Reported measurements

By experiment, one obtains for RbI (rocksalt, Fm-3m, Z = 4) a unit cell volume of 392.2 Å³.
By experiment, one obtains for InSb (zincblende, F-43m, 8 atoms per cell) a unit cell volume of 271.6 Å³.
Measurements on Pb4Fe3O8Cl (P4/mmm, Z = 1, 295 K, neutron powder diffraction) yield a unit cell volume of 234.6 Å³.
By experiment, one obtains for La2NiO4 (Cmce, Z = 4, diffraction) a unit cell volume of 377.1 Å³.
Measurements on K (bcc, Im-3m, 2 atoms per cell) yield a unit cell volume of 144.7 Å³.
Measurements on C7H6ClNO5 (P21, 40 atoms per cell, 120 K, diffraction) yield a unit cell volume of 416 Å³.
By experiment, one obtains for Ru12Th11C18 (I-43m, Z = 2, powder) a unit cell volume of 1247 Å³.
By experiment, one obtains for CaV3O7 (Pnma, Z = 4, 187 K, diffraction) a unit cell volume of 571.6 Å³.
By experiment, one obtains for Pt5AlP (tetragonal, P4/mmm, Z = 1) a unit cell volume of 103.5 Å³.
Measurements on Zn2Hg2H2Se2O11 (Pbcm, Z = 4, diffraction) yield a unit cell volume of 948 Å³.
Measurements on MoTe2 (2H, P63/mmc, Z = 2, XRD) yield a unit cell volume of 149.9 Å³.
By experiment, one obtains for Fe2P3H3O9 (P63/m, 34 atoms per cell, 293 K, diffraction) a unit cell volume of 410.5 Å³.
By experiment, one obtains for YbSiAu (Imm2, 12 atoms per cell, diffraction) a unit cell volume of 233.8 Å³.
Measurements on Zr3V2Ga4 (Pnma, 72 atoms per cell, diffraction) yield a unit cell volume of 1269 Å³.
Measurements on H2O2 (P41212, 16 atoms per cell, single crystal, 110 K, X-ray diffraction) yield a unit cell volume of 126.7 Å³.
By experiment, one obtains for CoSn2 (CuAl2 type, I4/mcm, Z = 4, X-ray diffraction) a unit cell volume of 220.5 Å³.
Measurements on H16PbC4I4N2O2 (P21/c, 58 atoms per cell, 293 K, diffraction) yield a unit cell volume of 813.3 Å³.
Measurements on La3InO (Pm-3m, 5 atoms per cell, X-ray powder diffraction) yield a unit cell volume of 130.5 Å³.
By experiment, one obtains for LuMnSi (Pnma, 12 atoms per cell, polycrystal, 295 K, powder X-ray diffraction) a unit cell volume of 212.4 Å³.
Measurements on Pr3AlN (cubic, Pm-3m, Z = 1, nitrogen-deficient) yield a unit cell volume of 123.3 Å³.
Measurements on RhMnGe (C22 type, P-62m, Z = 3) yield a unit cell volume of 132.3 Å³.
By experiment, one obtains for Sb2Te2Se (R-3m, hexagonal axes, Z = 3, 302 K, diffraction) a unit cell volume of 454.7 Å³.
Measurements on ScF3 (Pm-3m, 4 atoms per cell, single crystal, 300 K, synchrotron X-ray diffraction) yield a unit cell volume of 64.77 Å³.
By experiment, one obtains for PtGa2 (cubic, Fm-3m, Z = 4) a unit cell volume of 207.8 Å³.